First-principles data

## Ca₃Si₄ in P2₁/m, #11
r2SCAN results
formation energy: -0.52 eV/atom
observed: Ca3Si4 (P63/m): formation enthalpy = -284.2 kJ/mol (powder, 298 K, Knudsen effusion mass spectrometry and microbalance)

## HfSiC₂ in P4̄m2, #115
PET-OMAD-S (machine-learned potential) results
shear modulus (Hill average): 55.88 GPa
Young's modulus (Hill average): 151.5 GPa
elastic constant C11: 335.6 GPa
elastic constant C12: 61.53 GPa
elastic constant C13: 121.0 GPa
elastic constant C33: 299.1 GPa

## ScOCl in Pmmn, #59
HSE06 results
calculated least direct gap: 6.00 eV

## K₂MgTiSe₄ in Fddd, #70
PBE results
net magnetic moment: 0.00 μB/atom

## HfCdB in P3̄m1, #164
r2SCAN results
volume: 15.7 Å³/atom

## PtSnO2 in R-3m, on the lattice of PtCoO2
PBEsol results
remark: doubtful
mean Fermi velocity: 5.364 10⁵ m/s

## InAlN₂ in R3m, #160, -0.5% biaxial strain in the (0001) plane
PBEsol results
shear modulus (Hill average): 74.91 GPa
Young's modulus (Hill average): 195.5 GPa
elastic constant C11: 284.2 GPa
elastic constant C12: 108.7 GPa
elastic constant C13: 92.07 GPa

## Ra₂Ag₂Pb in Immm, #71
r2SCAN+rVV10 results
volume: 33.2 Å³/atom

## Cu₂IBr in P4̄m2, #115
PBE results
calculated band gap: 0.70 eV

## SrGe₄ in I4/mmm, #139
r2SCAN results
elastic constant C11: 118.5 GPa
elastic constant C12: 35.71 GPa
elastic constant C13: 34.13 GPa
elastic constant C33: 72.02 GPa
elastic constant C44: 13.73 GPa

## CrSnF₄ in R3, #146
PBE results
largest atomic moment: 3.01 μB
magnetisation: 0.46 T
lead of parallel spins over the best other order: 9 meV per magnetic atom

## CdHgTe₂ in R3m, #160
Stillinger-Weber (force field) results
volume: 33.8 Å³/atom

## AlB2-type ZrB2 in P6/mmm, -2.4% biaxial strain in the (11-20) plane
PET-OMat-S (machine-learned potential) results
lowest optical phonon at the zone centre (negative if imaginary): 464.8 cm⁻¹

## rock-salt BaS in Fm-3m, at 6 GPa
PBEsol results
lattice constant a: 6.128 Å
density: 4.888 g/cm³
mean distance to the nearest neighbour: 3.064 Å
shortest distance from S to its first shell of neighbours: 3.064 Å
longest distance from S to its first shell of neighbours: 3.064 Å
change in volume: -9.730 %
observed: BaS (cubic, Fm-3m) at ambient pressure: density = 4.25 g/cm³ (298 K); BaS (rock salt, Fm-3m) at ambient pressure: a = 6.386 Å

## PtCuAl in P3m1
RPBE results
resistivity times mean free path, ρλ (in the basal plane): 8.434 10⁻¹⁶ Ω m²
resistivity times mean free path, ρλ (along c): 7.753 10⁻¹⁶ Ω m²

## wurtzite MgTe
PBEsol results
shear modulus (Hill average): 11.17 GPa
Young's modulus (Hill average): 30.38 GPa
elastic constant C11: 52.28 GPa
elastic constant C12: 30.54 GPa
elastic constant C13: 26.20 GPa

## NaAg(NO₂)₂ in Fdd2, #43, gap: HSE06, wavelength: 589, thickness: 500
r2SCAN with independent particles and HSE06's gap, at 589 nm results
refractive index at 589 nm, if that lies below the direct gap: 1.76
birefringence at 589 nm, if that lies below the direct gap: 0.445

## (NF₄)(BF₄) in P4̄3m, #215
optB86b-vdW results
net magnetic moment: 0.00 μB/atom

## NaScS₂ in R3̄m, #166
r2SCAN+rVV10 results
density: 2.76 g/cm³
energy above competing phases: -174 meV/atom
cohesive energy: 4.91 eV/atom

## hexagonal LaBr₃
PBEsol results
remark: without LO-TO splitting
highest zone-center phonon frequency: 156 cm-1

## YV4Fe8 in I4/mmm
r2SCAN results
largest atomic moment: 2.57 μB
magnetisation: 0.73 T
size of the spin polarisation at Fermi level: 46 %

## zinc-blende GaP, -0.75% biaxial strain in the (001) plane
PBE results
mean electron effective mass: 0.32 m_e
observed: GaP (F-43m): electron mass = 0.25 m_e (n-type, cyclotron mass, B along [100], pulsed-field cyclotron resonance)

## MgZn₃Te₄ in I4̄2m, #121
PBE results
volume: 31.2 Å³/atom

## α-FeF₃
PBE results
formation energy: -2.19 eV/atom
observed: formation enthalpy = -1041.8 kJ/mol, or -2.6994 eV/atom (D0_12, 298 K)